{"compound": "Sr3Fe2O5", "space_group": "Immm", "method": "r²SCAN+U", "mean electron effective mass [electron masses]": 0.55}
{"compound": "Ba3ZnSb2O9", "space_group": "P63/mmc", "method": "r2SCAN meta-GGA", "mean Bader charge (Ba) [e]": 1.61, "mean Bader charge (Zn) [e]": 1.45, "mean Bader charge (Sb) [e]": 2.96, "mean Bader charge (O) [e]": -1.36}
{"compound": "GdCuGa3", "space_group": "I4mm", "method": "r2SCAN meta-GGA", "formation energy [eV per atom]": -0.54}
{"compound": "LaCrO4", "space_group": "I41/a", "method": "PET-OMat-S (machine-learned potential)", "elastic constant C44 [GPa]": 42.41, "Poisson's ratio (Hill average)": 0.351, "longitudinal speed of sound in a polycrystal [km/s]": 5.760, "transverse speed of sound in a polycrystal [km/s]": 2.761, "elastic Debye temperature [K]": 386.6}
{"compound": "Mg2FeO4", "space_group": "Cmmm", "method": "r²SCAN+U", "hole mass (along c) [m_e]": 1.1, "hole mass (along a) [m_e]": 7.1, "hole mass (along b) [m_e]": 33}
{"compound": "K2GaAs2", "space_group": "P21/c", "method": "HSE06 hybrid DFT", "calculated least direct gap [eV]": 1.91, "calculated band gap with spin-orbit coupling [eV]": 1.81}
{"compound": "Ni5Pt6Zn", "space_group": "Immm", "method": "r2SCAN meta-GGA", "states at Fermi level with spin-orbit coupling [per eV per atom]": 0.83, "cohesive energy with spin-orbit coupling [eV/atom]": 4.79}
{"compound": "CaSO4·2H2O", "space_group": "C2/c", "system": "electrons", "method": "HSE06 with spin–orbit coupling", "highest power factor over relaxation time (300 K) [×10¹⁰ W/(m K² s)]": 3.0, "highest power factor over relaxation time (600 K) [×10¹⁰ W/(m K² s)]": 8.4, "highest power factor over relaxation time (900 K) [×10¹⁰ W/(m K² s)]": 15}
{"compound": "Li2SnS3", "space_group": "C2/c", "method": "HSE06 hybrid DFT", "calculated least direct gap [eV]": 2.37, "observed": "band gap = 2.38 eV"}
{"compound": "C4H6CdN8S2", "space_group": "P21/c", "method": "r²SCAN+rVV10", "elastic constant (C11) [GPa]": 50.5, "elastic constant (C12) [GPa]": 13.6, "elastic constant (C13) [GPa]": 15.4, "elastic constant (C22) [GPa]": 33.7, "elastic constant (C23) [GPa]": 20.8, "elastic constant (C33) [GPa]": 39.1}
{"compound": "Tl2ReBr2F4", "space_group": "C2/m", "method": "HSE06 hybrid DFT", "calculated least direct gap [eV]": 3.22}
{"compound": "LaTiO2N", "space_group": "I212121", "method": "r²SCAN with spin–orbit coupling", "undoped Seebeck coefficient with scattering by density of states (900 K) [μV/K]": -23}
{"compound": "AuO", "space_group": "C2/m", "method": "r²SCAN+rVV10", "mean Bader charge (Au) [e]": 0.85, "mean Bader charge (O) [e]": -0.85}
{"compound": "BaLaTe2", "space_group": "R-3m", "system": "Se substituting for Te, 1 in 14", "method": "vdW-DF", "remark": "doubtful", "density of states within about 0.4 eV of the Fermi level [states/eV per atom]": 0.802}
{"compound": "Mg2GaGe", "space_group": "Amm2", "method": "r2SCAN meta-GGA", "mean interband ε2 from 800 to 2500 nm": 8.4}
{"compound": "Cs2CuCl4", "space_group": "Pnma", "method": "r²SCAN+U+rVV10", "calculated least direct gap [eV]": 1.21}
{"compound": "29.1Ta2O5-39.7TiO2-27.8SiO2-3.3La2O3 glass (mol%)", "method": "r2SCAN meta-GGA", "remark": "a learned potential made the glass", "static dielectric constant": 18.144}
{"compound": "TiMo7", "space_group": "P4/mmm", "system": "-2% biaxial strain in the (001) plane", "method": "N12", "density of states within about 0.2 eV of the Fermi level [states/eV per atom]": 0.511, "energy relative to the unstrained cell [meV/atom]": 21.47, "mean in-plane stress, positive in tension [GPa]": -11.09}
{"compound": "Ti2Nb6Pt", "space_group": "C2/m", "method": "r2SCAN meta-GGA", "states at the Fermi level [per eV per atom]": 1.09}
{"compound": "Zr2VCrAs2", "space_group": "Pmc21", "system": "double counting: fixed, bands: pbesol, kelvin: 600", "method": "PBEsol+DMFT at 600 K with a fixed double counting", "magnetic ions' share of the states at the poorer edge of the gap by DMFT, taken as 0 if there is no gap or a wide band sets it [%]": 0.00}
{"compound": "Pt3Cu2Ag", "space_group": "P-3m1", "method": "r2SCAN meta-GGA", "field gradient Vzz (Cu) [×10²¹ V/m²]": -2.65, "field gradient's asymmetry (Cu)": 0.00, "quadrupole coupling size (Cu) [MHz]": 14.1, "highest NQR line (Cu) [MHz]": 7.05, "field gradient Vzz (Ag) [×10²¹ V/m²]": -4.28, "field gradient's asymmetry (Ag)": 0.00}
{"compound": "La2SiO4Se", "space_group": "Pbcm", "system": "at 600 K", "method": "r2SCAN meta-GGA", "lattice thermal conductivity (a) [W/(m K)]": 1.1, "lattice thermal conductivity (b) [W/(m K)]": 1.5, "lattice thermal conductivity (c) [W/(m K)]": 1.3}
{"compound": "Ti3CoPd2", "space_group": "P4/mmm", "method": "r2SCAN meta-GGA", "mean Bader basin volume (Ti) [Å³]": 10.4, "mean Bader basin volume (Co) [Å³]": 16.6, "mean Bader basin volume (Pd) [Å³]": 20.7}
{"compound": "NbFe2In (110)", "space_group": "Fm-3m", "system": "6.4 Å film", "method": "DFT (PBEsol)", "work function [eV]": 4.60}
{"compound": "Sc3Mg2Pd3", "space_group": "Immm", "method": "r2SCAN meta-GGA", "electrons per atom (filled shells, Sc 3d)": 1.8, "band centre from the Fermi level (filled shells, Sc 3d) [eV]": -2.24, "electrons per atom (filled shells, Pd 4d)": 9.3, "band centre from the Fermi level (filled shells, Pd 4d) [eV]": -3.66}
{"compound": "CsHoZnTe3", "space_group": "Cmcm", "system": "Mg on Ho's site", "method": "r²SCAN+rVV10 with HSE06 band edges", "remark": "further charges may be stable; 4f levels left out", "transition level above valence band (0/-1) [eV]": 0.28, "transition level below conduction band (0/-1) [eV]": 1.79}
{"compound": "Ca6AgIn5", "space_group": "P2/m", "method": "r2SCAN meta-GGA", "permittivity at 633 nm (ε1)": -6.7, "permittivity at 633 nm (ε2)": 11}
{"compound": "NaMgGaF6", "space_group": "P-31c", "method": "HSE06 hybrid DFT", "calculated least direct gap [eV]": 8.91, "calculated band gap with spin-orbit coupling [eV]": 8.83}
{"compound": "SrY6Te8", "space_group": "Fm-3m", "method": "r²SCAN+rVV10", "plasma frequency [eV]": 3.75, "rms Fermi velocity [×10⁵ m/s]": 7.08, "resistivity times mean free path [×10⁻¹⁶ Ω m²]": 26.6}
{"compound": "Cs3K2VF9", "space_group": "C2/m", "method": "r²SCAN+U", "energy above hull [meV/atom]": 22, "density [g/cm³]": 3.82}
{"compound": "LaRu3B2", "space_group": "P6/mmm", "method": "r2SCAN meta-GGA", "thermal pressure at 300 K (a) [MPa/K]": 6.2, "thermal pressure at 300 K (b) [MPa/K]": 6.2, "thermal pressure at 300 K (c) [MPa/K]": 5.4}
{"compound": "Fe3Pd", "space_group": "P4/mmm", "method": "r2SCAN meta-GGA", "largest atomic moment [μB]": 3.16, "magnetisation [T]": 2.07, "size of the spin polarisation at Fermi level [%]": 64, "lead of parallel spins over the best other order [meV per magnetic atom]": 6}